Computed values

compound & space group & system & functional & remark & result & expt. \\
\hline
ZrTi2O6 & P1 & - & DFT (r2SCAN) & - & optical permittivity ε_opt 5.91; ionic permittivity 48.0; optical index n 2.43; linear birefringence 0.195; electronic zero-frequency reflectivity R(0) 0.174; electronic polarisability 14.5 Å³ per formula unit & - \\
Cu2CdGeSe3S & Cm & Vac_S, in the growth that favours it most & r²SCAN with HSE06 band edges & further charges may be stable & formation energy in the 0 charge state with the Fermi level at the valence band maximum 1.48 eV & - \\
AgAl(SO4)2 & C2/m & - & DFT (r2SCAN) & - & E_above_hull 5 meV atom⁻¹; cohesive energy 4.63 eV atom⁻¹; ρ_calc 3.75 g/cc & - \\
HZO (HfZrO4) & Pc & Vac_O–Y_Zr complex, an ordered alloy & hybrid DFT (HSE06) & - & association energy (isolated defects minus complex) for Y_Zr^{0} + Vac_O^{2+} → (Y_Zr-Vac_O)^{2+} 0.48 eV; association energy (isolated defects minus complex) for Y_Zr^{1-} + Vac_O^{2+} → (Y_Zr-Vac_O)^{1+} 0.64 eV; association energy (isolated defects minus complex) for Y_Zr^{1-} + Vac_O^{1+} → (Y_Zr-Vac_O)^{0} 0.50 eV; association energy (isolated defects minus complex) for Y_Zr^{1-} + Vac_O^{0} → (Y_Zr-Vac_O)^{1-} -0.04 eV; association energy (isolated defects minus complex) for Y_Zr^{1-} + Vac_O^{2-} → (Y_Zr-Vac_O)^{3-} -0.23 eV & - \\
HNO3 & Cm & - & r²SCAN+rVV10 & - & ρ_calc 2.02 g/cc; decomposition energy (negative if stable) 27 meV atom⁻¹; cohesive energy 3.61 eV atom⁻¹ & HNO3 (P21/c): density 1.895 g/cm³ (single crystal, calculated from lattice constants, X-ray) \\
Ti3PtSi4 & Pm & neutral Vac_Ti (site 1 of 3), 32-atom cell & DFT (r2SCAN) & - & mean outward relaxation of the nearest neighbours around the defect -0.115 Å; maximum host-atom displacement 0.180 Å & - \\
IrPd2Zn5 & I4/mmm & (1 0 0) surface, 3.9 Å film & DFT (r2SCAN) & - & average nearest-neighbor distance 2.526 Å; film thickness t from the outermost nuclear positions 3.663 Å; smallest interatomic separation 2.432 Å & - \\
AgCuCl4 & C2/c & - & r²SCAN+rVV10 & - & E_above_hull 13 meV atom⁻¹; cohesive energy 2.77 eV atom⁻¹; ρ_calc 3.76 g/cc & - \\
Ti2Pt2In & P4_2/mnm & - & DFT (r2SCAN) & - & average net Bader charge per Ti atom 1.55 e; average net Bader charge per Pt atom -1.62 e; average net Bader charge per In atom 0.14 e & - \\
KHg2InSe4 & I222 & - & r²SCAN+rVV10 & - & electron effective mass along a 0.17 m_0; effective mass of electrons along the crystallographic b axis 0.32 m_0; electron effective mass along [001] 0.45 m_0 & - \\
Cd4PoSe3 & Pmm2 & - & r²SCAN+rVV10 & - & m*h,a 0.14 m_0; hole effective mass along c 1.5 m_0; b-axis hole effective mass 30 m_0 & - \\
B1 potassium chloride & - & - & HSE06+D3 & - & calculated bandgap energy 6.68 eV & band gap 8.5 eV \\
copper gallium diselenide (CuGaSe2) & P3m1 & at 300 K & DFT (r2SCAN) & - & frequency below which phonons contribute 50% of κL 35 cm-1; frequency below which phonons contribute 90% of κL 89 cm-1 & - \\
Tl2SrMgCl6 & R-3 & - & r²SCAN + spin-orbit coupling & - & valence-band spin splitting 0.00 meV; valence-band spin-splitting coefficient α 0.00 eV Å; conduction band spin-splitting energy 0.00 meV; spin-splitting strength α in the conduction band 0.00 eV Å & - \\
CuMg2InS4 & I-42m & - & DFT (r2SCAN) & signs depend on the cell's orientation & optical-phonon contribution to the Pockels tensor element r63 -1.99 pm/V; optical-phonon contribution to the Pockels tensor element r41 -0.06 pm/V & - \\
Cs2RbSrBr5 & Immm & - & r²SCAN+rVV10 & - & cell volume per atom 44.7 Å³ per atom & - \\
W3Ru & Pm-3m & - & hybrid DFT (HSE06) & - & calculated bandgap energy 0.00 eV & - \\
InNb3O9 & P2_1 & - & DFT (r2SCAN) & - & heat of formation -2.66 eV atom⁻¹ & - \\
LaNiIn & Pnma & - & DFT (r2SCAN) & - & N(EF) 0.39 per eV per atom & - \\
TlFe2Br6Cl2 & P-3 & - & r²SCAN + spin-orbit coupling & - & magnetocrystalline anisotropy K 0.53 MJ/m³; magnetocrystalline anisotropy energy 0.63 meV per magnetic atom; anisotropy field Ba 4.8 T; magnetic hardness parameter 2.93; theoretical limit of the magnetic energy product (BH)_max 16 kJ/m³; magnetic polarization J (spin only) 0.28 T & - \\
4H-aluminum nitride & - & H_i, in the growth that favours it most & r²SCAN with HSE06 band edges & - & formation energy in the +1 charge state with the Fermi level at the valence band maximum -0.36 eV; formation energy in the 0 charge state with the Fermi level at the valence band maximum 3.59 eV; formation energy in the -1 charge state with the Fermi level at the valence band maximum 5.79 eV & - \\
johachidolite CaAlB3O7 & - & electron carriers & r²SCAN + spin-orbit coupling & - & thermopower S with 1e+18 carriers/cm³ at 300 K -488 uV/K; thermopower S with 1e+19 carriers/cm³ at 300 K -293 uV/K; thermopower S with 1e+20 carriers/cm³ at 300 K -122 uV/K; thermopower S with 1e+21 carriers/cm³ at 300 K -41 uV/K & - \\
ZrNb5 & Cmmm & (110) surface, ending in half a plane of Zr over Nb & DFT (r2SCAN) & - & vacuum work function 3.72 eV & - \\
Ge(PO4)F & Pnma & at 600 K & DFT (r2SCAN) & - & κ_lat 4.3 W/(m·K); isotopically pure κph 4.3 W/(m·K); polycrystalline lattice thermal conductivity (100 nm grain size) 3.6 W/(m·K); lattice thermal diffusivity 1.3 mm²/s; isochoric volumetric heat capacity 3.27 MJ/(m³ K); heat-capacity-weighted anharmonic linewidth-to-frequency ratio in percent 3.7 & - \\
Ni2Si3 & P6_3/mmc & - & DFT (r2SCAN) & - & unscreened plasma frequency 6.37 eV; root-mean-square Fermi velocity 8.60 ×10⁵ m/s; ρ0 × λ 10.7 ×10⁻¹⁶ Ω m²; min. plasma freq. 5.09 eV; highest plasma frequency ωp in any direction 6.92 eV; ρ × λ (best axis) 9.18 ×10⁻¹⁶ Ω m² & - \\
1T-ZrS2 & P-3m1 & on the r2SCAN+rVV10 structure & DFT (r2SCAN) & of the electrons alone, at long wavelengths & optical index n 2.84; linear birefringence 0.840 & refractive index 3.14 (in the basal plane) \\
titanium dioxide (TiO2) & - & Hf–vacancy pair moving on the Ti sublattice, rutile, net charge -4 & RPA+ on HSE06's orbitals & this method missed its lab check & diffusion barrier along [0 0 1] 2.54 eV & - \\
Na2MnInSe4 & P2/m & - & hybrid DFT (HSE06) & - & calculated single-spin-channel band gap 1.65 eV & - \\
Hf4ZnP & I422 & - & DFT (r2SCAN) & - & imaginary part of the interband dielectric function at 3 eV 14; imaginary part of the interband dielectric function at 5 eV 9.2 & - \\
WNiP2 & P6_3/mmc & - & PBEsol + spin-orbit coupling & - & median phonon energy weighted by contribution to the resistivity at 77 K 13 meV & - \\
M-YTaO4 & C2/c & N on O's site, site 8f at 0.24 0.47 0.21 & r²SCAN with HSE06 band edges & - & ZPL position for electron capture by a center of charge 0 3.82 eV; E_rel (e⁻ capture at q = 0) 1.21 eV; avg. phonon energy (e⁻ capture at q = 0) 53 meV; HR factor S, lower limit (e⁻ capture, charge state 0) 22.6; PL peak position for radiative electron capture by the 0 charge state 2.61 eV & - \\
VCoGe & Pnma & +1% biaxial strain in the (100) plane & DFT (r2SCAN) & - & mean density of states in a window of roughly ±0.4 eV centred on EF 0.825 states/eV per atom; strain energy Es 2.748 meV atom⁻¹; ⟨σ∥⟩ (tension positive) 3.519 GPa & - \\